Computed values

Ta3SiC in Cmcm, No. 63 | r²SCAN | volume 14.2 Å³/atom
Ga2SeSTe in Cc, No. 9 | PBEsol | volume 26.7 Å³/atom
V2BiLaO8 in I-4m2, No. 119 | PET-MAD-S 1.6+D3(BJ) (machine-learned potential) | volume 14.6 Å³/atom
NH4Fe(SO4)2·2H2O in P1, No. 1 | r2SCAN+U+rVV10 | volume 9.4 Å³/atom
Ca2BiSbO6 in R-3, at 2 GPa | PBEsol | volume 13.8 Å³/atom
Sn2Cr5S6 in P-3m1, No. 164 | r²SCAN | volume 17.6 Å³/atom
Al2B4NAs5 in Cm, No. 8 | r²SCAN | volume 15.1 Å³/atom
Hf5C4N in I4/m, No. 87 | PBEsol | volume 12.1 Å³/atom
ScAsO3 in R3m, No. 160 | r2SCAN+rVV10 | volume 14.3 Å³/atom
cubic calcium hexafluorozirconate | MACE-MPA-0 (machine-learned potential) | volume 20.2 Å³/atom
NbKCsCl6 in P-31c, No. 163 | r2SCAN+rVV10 | volume 34.9 Å³/atom
Fe2P2O7 (iron(II) pyrophosphate) in C2/m, No. 12 | MACE-MPA-0 (machine-learned potential) (remark: doubtful: it relaxed to a cell whose proportions differ from the given one's by over 8%) | volume 11.5 Å³/atom [measured: Fe2P2O7 (P21/c): volume 10.37 Å³/atom (296 K, diffraction)]
Zn3InAu2 in P-4m2, No. 115 | optB88-vdW | volume 20.3 Å³/atom
InBiSe2 in R-3m | r²SCAN | volume 28.7 Å³/atom
V2CoAg2Se6 in C2/m, No. 12 | r²SCAN | volume 22.2 Å³/atom
Ti3Au3Zn3Al2Ga in P-1, P-1 order with 44% unlike pairs | PBEsol | volume 15.4 Å³/atom
PdSc in Pm-3m, No. 221 | r²SCAN | volume 17.9 Å³/atom [measured: volume 17.69 Å³/atom (diffraction)]
Rb2AsI5 in I4mm, No. 107 | PBEsol | volume 44.4 Å³/atom
Ti5Sc in P-62m, No. 189 | PBEsol | volume 17.6 Å³/atom
LuLiTe2 in R-3m, No. 166 | HSE06 | volume 27.7 Å³/atom
Ag2Sr2TeSF2 in P4mm, No. 99 | r²SCAN | volume 20.8 Å³/atom
CaSe in P63/mmc | r²SCAN | volume 26.5 Å³/atom
MoV2Ti in P4/mmm, No. 123 | r²SCAN | volume 14.9 Å³/atom
RhSbS in Pmn21, No. 31, +1.5% uniaxial strain parallel to [100] | r²SCAN | volume 19.4 Å³/atom
Bi2AsSe2 in C2/m, No. 12 | SCAN+rVV10 | volume 27.8 Å³/atom
YZr2 in Cmcm | r²SCAN | volume 26.1 Å³/atom
Mo4Nb7Ta in I4/mmm, No. 139 | SevenNet-l3i5 (machine-learned potential) | volume 17.4 Å³/atom
CuPdSc2 in P4/mmm, No. 123 | HSE06 | volume 17.7 Å³/atom
alpha-sodium metaaluminate | r²SCAN | volume 9.4 Å³/atom
Zn4HgSSe4 in R3m, No. 160 | CAM-B3LYP | volume 23.7 Å³/atom
SrSnO3 in Cmcm | r2SCAN+D3(BJ) | volume 13.1 Å³/atom [measured: SrSnO3 (Pnma): volume 13.07 Å³/atom (diffraction)]
Sn2Si3C3 in Pm, No. 6 | r²SCAN | volume 15.2 Å³/atom